First-principles data

Q: What does a hybrid's calculation of manganese's light (HSE06 ΔSCF on r2SCAN+U's structure, scaled to measurement) give for ilmenite-type zinc metagermanate (R3̄)?
A: The Mn²⁺ emission energy is 1.93 eV.